LaIr2 in Fd-3m / PET-OMAD-S (machine-learned potential) / mean atomic volume: 18.7 A^3/atom; vs expt.: volume = 18.92 Å³/atom (diffraction)
NiThTe in P$\bar{3}$m1 / r2SCAN+rVV10 / E$_f$: -0.73 eV/atom
KTiS$_2$ in P$\bar{3}$m1 / GGA-PBEsol / D(E) averaged from about 0.2 eV below to about 0.2 eV above E$_F$: 0.656 states/eV per atom / ⟨v$_F$⟩: 2.875 10⁵ m/s / Hill-averaged shear modulus G$_H$: 37.71 GPa / isotropic Young's modulus in the Voigt–Reuss–Hill (VRH) scheme: 94.08 GPa / c$_{11}$: 107.7 GPa / c$_{12}$: 33.63 GPa
Ca$_6$ZrO$_8$ in Fm$\bar{3}$m / r²SCAN / D$_{calc}$: 3.51 g/cm3 / ΔE vs. competing phases: 16 meV per atom / cohesive energy (E$_{coh}$): 6.06 eV/atom
TiCuAl in F$\bar{4}$3m / r²SCAN / lowest q = 0 optical phonon frequency ν$_{opt}$ (minus sign if imaginary): 264.5 cm-1
beta-lead(IV) oxide / r²SCAN / modulus of rigidity (G): 49 GPa
CaNiPt3O8 in R-3m / r2SCAN+U / largest atomic magnetic moment: 1.72 μB / magnetisation μ$_{0M}$: 0.00 T / magnetic energy difference ΔE = E$_{other}$ − E$_{FM}$ (lowest-energy other order): -1 meV per magnetic atom
Ca2ScO3 in C2/m / r²SCAN / photon-energy span of the optically clear window above the lowest-lying plasmon mode: 3.27 eV / energy width of the hyperbolic regime: 0.00 eV / C* (CIE L*C*h): 83 / L* colour parameter: 67 / redness (a*): 20 / b* (yellowness/blueness): 81
Ge$_2$SiC in P$\bar{4}$m2, (001) biaxial strain, ε = +1.5% / GGA-PBEsol / c$_{33}$: 187.3 GPa / c$_{44}$: 93.22 GPa / energy difference ΔE with respect to the unstrained lattice: 4.510 meV per atom / ⟨σ$_∥$⟩ (tension positive): 2.935 GPa / Poisson's ratio from the Hill-averaged bulk and shear moduli: 0.210 / longitudinal acoustic velocity (polycrystalline average): 6.561 km/s
Li$_4$FeSb$_2$ in Pma2 / r²SCAN / magnetic moment: 0.00 μB per atom
B$_4$O$_5$S in C2 / GGA-PBE / magnetic moment: 0.00 μB per atom
cubic PbTiO3 in Pm-3m / r²SCAN / hole effective mass (harmonic mean over directions): 0.447 mₑ
SnZnSe$_2$ in R3m, two-dimensional crystal, layer number N = 1 / PBE+D3(BJ) (remark: doubtful) / surface electron affinity (EA): 3.96 eV
AgScS2 in R3m / r2SCAN+rVV10 / lowest zone-centre optical mode frequency: 40 cm-1 / ω$_{max}$(Γ) with LO–TO splitting: 406 cm-1
caesium hydride (CsH) in Pm$\bar{3}$m / r2SCAN+rVV10 / Fröhlich electron–LO-phonon coupling constant α for the conduction band: 1.80 / E$_b$ of the large electron polaron: 163.3 meV / dimensionless Fröhlich parameter α (holes): 1.82 / large-polaron binding energy E$_p$ (holes): 165.1 meV / total (electronic + ionic) dielectric constant used for polaron modeling: 11.4 / average LO phonon energy: 89 meV
CaY$_2$Pd$_3$ in P$\bar{1}$ / r²SCAN / D$_{calc}$: 6.36 g/cm3 / cohesive energy (E$_{coh}$): 4.56 eV/atom / total density of states (TDOS) at E$_F$: 0.451 per eV per atom
Na$_2$Sr$_2$AsCl$_3$ in R$\bar{3}$m / r2SCAN+rVV10 / magnetic moment: 0.00 μB per atom
Al$_2$YLuO$_6$ in P3m1 / GGA-PBEsol / hole effective mass (harmonic mean over directions): 1.245 mₑ
BiSbTe in P3m1 / GGA-PBEsol / lowest q = 0 optical phonon frequency ν$_{opt}$ (minus sign if imaginary): 27.56 cm-1
InTa$_2$S$_4$ in R$\bar{3}$m, wavelength: 633, thickness: 10 / r2SCAN+rVV10 / minimum plasma energy over polarizations: 0.74 eV / R(633 nm): 18 % / plasmonic figure of merit −ε′/ε″ at 633 nm: 0.00 / L* colour parameter: 55 / redness (a*): -2 / b* (yellowness/blueness): -10
LiPtSb in F$\bar{4}$3m / r²SCAN / D$_{calc}$: 9.30 g/cm3 / cohesive energy (E$_{coh}$): 3.93 eV/atom / total density of states (TDOS) at E$_F$: 0.45 per eV per atom
ordered Ge$_{0.5}$Si$_{0.5}$C in P$\bar{6}$m2, under uniaxial strain of -2% in the [1$\bar{1}$00] direction / PBE+D3(BJ) / electron effective mass m*: 0.40 mₑ
AlBN$_2$ in P3m1 / GGA-PBE (remark: doubtful: it includes the strain energy of another functional's geometry) / E$_f$: -1.11 eV/atom
RhCuAl$_2$ in P3m1 / WC / ⟨v$_F$⟩: 5.611 10⁵ m/s